| Formula | Symmetry | Case | Theory | Remark | Result | lab value |
|---|---|---|---|---|---|---|
| Y₄PNS₂ | No. 10 | - | r2SCAN meta-GGA | - | average partial charge on yttrium by Bader partitioning 1.81 e; average partial charge on phosphorus by Bader partitioning -2.04 e; average partial charge on nitrogen by Bader partitioning -2.05 e; average partial charge on sulfur by Bader partitioning -1.56 e | - |
| Pb₇GaSn | No. 149 | - | vdW-DF-cx | doubtful: it includes the strain energy of another functional's geometry | E_mix (ref. Pb₇Sn₂ and Pb₇Ga₂, both P3̄1m) -9.073 meV per atom | - |
| NbZr₂ | No. 191 | on the lattice of HfZr2 | SOGGA | - | frequency of the lowest Γ-point optical mode (negative values denote imaginary frequencies) -64.65 cm^-1 | - |
| Au₃Ga₂B | No. 25 | - | DFT (PBEsol) | - | frequency of the lowest Γ-point optical mode (negative values denote imaginary frequencies) 17.42 cm^-1 | - |
| rhombohedral YOF | - | diffusion of yttrium-site beryllium via yttrium vacancies, q = -4 | r2SCAN meta-GGA | The guest and the vacancy have formal charges of one sign, so they may repel, and be kept together only by the definition; The lowest form's or the saddle's largest moves, in the smaller cell and then in HSE06, add up to over 0.8 Å, so HSE06's value is less sure | migration energy in the (0 0 1) plane 2.43 eV; upper bound on the 3D migration barrier 3.21 eV | - |
| TlPbF₃ | No. 161 | - | r²SCAN shifted to the HSE06 gap | - | refractive index for 589 nm light polarised normal to the c axis 1.89; refractive index along the c axis at 589 nm 1.97 | - |
| stannite Cu₂HgGeS₄ | - | fluorine dopant on a sulfur site | HSE06 hybrid DFT | - | (+1/0) defect level above the top of the valence band 1.08 eV; (+1/0) defect level below the bottom of the conduction band 0.00 eV | - |
| B82-Zr₂Al | - | - | r2SCAN meta-GGA | - | rms thermal displacement of Zr atoms parallel to c at 298 K 0.074 Å; rms vibrational amplitude of zirconium in a direction perpendicular to c at 298 K 0.080 Å; rms thermal displacement of Al atoms parallel to c at 298 K 0.082 Å; rms vibrational amplitude of aluminum in a direction perpendicular to c at 298 K 0.083 Å | - |
| Sr2ZnAl | R3m | - | r²SCAN+rVV10 | - | Im ε_inter at ħω = 3 eV 2.6; Im ε_inter at ħω = 5 eV 3.4 | - |
| ScRuZn₂ | No. 139 | on the lattice of YRuZn2 | rev-vdW-DF2 | - | DOS near EF (about ±0.2 eV) 0.465 states/eV per atom; mean magnitude of the group velocity on the Fermi surface 5.289 10⁵ m/s | - |
| Ga₂TeS₂ | No. 109 | - | r²SCAN+rVV10 | - | compressive thermal stress along a per unit temperature rise in a fixed cell at room temperature 0.86 MPa/K; thermal pressure coefficient along the b axis at room temperature 0.86 MPa/K; compressive thermal stress along c per unit temperature rise in a fixed cell at room temperature 0.85 MPa/K | - |
| Rb₂TiCl₆ | No. 164 | - | r²SCAN-L | - | atomic volume 26 Å3/atom | Rb2TiCl6 (Fm-3m): volume = 27.13 Å³/atom (diffraction) |
| MnGe₄S₅ | No. 79 | spins alternating (110) planes | CAM-B3LYP | - | net spin moment 0.0 μ_B/atom | - |
| wurtzite BAs | No. 186 | - | HSE06 + spin-orbit coupling | - | Seebeck coefficient along a at zero doping and T = 900 K -329 μV K⁻¹; intrinsic Scc(900 K) 433 μV K⁻¹ | - |
| Sr₂AuZn₄Ge₃ | No. 115 | - | r2SCAN meta-GGA | - | Im ε_inter at ħω = 0.5 eV 28; Im ε_inter at ħω = 0.75 eV 18; Im ε_inter at ħω = 1 eV 21; Im ε_inter at ħω = 1.25 eV 17; Im ε_inter at ħω = 1.5 eV 15; Im ε_inter at ħω = 2 eV 18 | - |
| TiWFe₄ | No. 216 | - | r2SCAN meta-GGA | - | average volume of titanium atoms by Bader partitioning 9.8 Å³; average volume of tungsten atoms by Bader partitioning 18.5 Å³; average volume of iron atoms by Bader partitioning 12.3 Å³ | - |
| CaAgF3 | Pnma | - | r2SCAN meta-GGA | - | specific heat at constant volume at 298 K 0.551 kJ/(kg K) | - |
| HfZr₃C | No. 221 | - | DFT-LDA | - | Poisson's ratio from the Hill-averaged bulk and shear moduli 0.304; vL (polycrystal) 5.282 km s⁻¹; isotropic aggregate VS 2.804 km s⁻¹; Debye temperature from elastic constants 352.9 K | - |
| alpha-V₂O₅ | No. 59 | -1% biaxial strain in the (001) plane | r2SCAN meta-GGA | - | static dielectric constant κ 15 | unstrained V2O5 (Pmmn): static permittivity = 13.8 |
| Tl₂CoNp₃O₁₂ | No. 2 | - | r²SCAN+U | - | 6s-projected electron count per Tl site in the occupied bands 1.9; barycentre of the filled part of the Tl 6s band referenced to the valence band edge Ev -3.16 eV; 6p-projected electron count per Tl site in the occupied bands 0.4; barycentre of the filled part of the Tl 6p band referenced to the valence band edge Ev -2.65 eV; 3d-projected electron count per Co site in the occupied bands 6.7; barycentre of the filled part of the Co 3d band referenced to the valence band edge Ev -4.73 eV | - |
| W₄BC | No. 13 | -0.75% biaxial strain in the (100) plane | r2SCAN meta-GGA | - | maximum first-shell bond length around tungsten 2.157 Å; perpendicular strain ε⊥ along the (100) normal 0.685 % | - |
| VSe₄ | No. 15 | - | r²SCAN+rVV10 | - | RMS atomic displacement (V, a axis, 298 K) 0.110 Å; V rms displacement from equilibrium along b, ⟨u_b²⟩^(1/2), at 298 K 0.117 Å; rms thermal displacement of V atoms parallel to c at 298 K 0.116 Å; RMS atomic displacement (Se, a axis, 298 K) 0.129 Å; Se rms displacement from equilibrium along b, ⟨u_b²⟩^(1/2), at 298 K 0.139 Å; rms thermal displacement of Se atoms parallel to c at 298 K 0.139 Å | - |
| CsCl-type RuSi | Pm-3m | Zn substituting for Ru, 1 in 16 | DFT (PBEsol) | - | energy of substitution 3.2 eV | - |
| Mg₂Pd₃O₈ | No. 12 | at 300 K | r2SCAN meta-GGA | - | cutoff frequency for 50% of the phonon heat transport in 100 nm grains 111 cm^-1; cutoff frequency for 90% of the phonon heat transport in 100 nm grains 227 cm^-1 | - |
| MgGa₂Te₄ | No. 111 | at 300 K | r²SCAN+rVV10 | - | median free path of the heat carriers 57 nm; median group velocity of heat-carrying phonons 1.6 km s⁻¹; thermal-conductivity-weighted median phonon lifetime 32 ps | - |
| CsLiCdS₂ | No. 156 | - | DFT (PBEsol) | - | Debye temperature from elastic constants 244.1 K | - |
| InCl₃ | No. 12 | at 600 K | r²SCAN+rVV10 | - | κph 1.1 W m-1 K-1; κ_lat without phonon-isotope scattering 1.1 W m-1 K-1; lattice thermal conductivity at a crystallite size of 100 nm 0.96 W m-1 K-1; thermal diffusivity due to phonons 0.73 mm²/s; heat capacity at constant volume (Cv) 1.55 MJ/(m³ K); anharmonic linewidth/frequency (heat-capacity-weighted, %) 6.4 | - |
| MgCu₂Ga₄ | No. 12 | - | r2SCAN meta-GGA | - | electronic DOS at the Fermi energy 0.29 per eV per atom | - |
| Ba3Mg7Al2 | R-3m | - | r2SCAN meta-GGA | - | PDOS(EF) of barium 5d orbitals per eV per atom of Ba 1.06; PDOS(EF) of aluminum 3p orbitals per eV per atom of Al 0.92 | - |
| BaCuScS₃ | No. 63 | copper on the scandium site | r²SCAN with HSE06 band edges | - | E_ZPL (electron capture, initial charge -1) 1.02 eV; reorganisation energy λ for electron capture by a centre of charge -1 0.47 eV; mean phonon energy ħω for electron capture at q = -1 17 meV; lower limit of the Huang-Rhys parameter for electron capture at q = -1 27.6; classical electron capture barrier ΔEb (initial charge -1) 0.15 eV; emission maximum assuming radiative electron capture by a center of charge -1 0.54 eV | - |
| LiCuNp₂O₂Se₂ | No. 115 | - | r2SCAN meta-GGA | - | 2p-projected electron count per O site in the occupied bands 4.7; barycentre of the filled part of the O 2p band referenced to the valence band edge Ev -5.09 eV; 4p-projected electron count per Se site in the occupied bands 4.8; barycentre of the filled part of the Se 4p band referenced to the valence band edge Ev -4.19 eV | - |
| UPd5Al2 | I4/mmm | - | r2SCAN meta-GGA | - | absorption cross section per unit volume of a small sphere in water from 400 to 700 nm 13 μm²/μm³; absorption cross section per unit volume of a small sphere in water from 700 to 1350 nm 6.0 μm²/μm³ | - |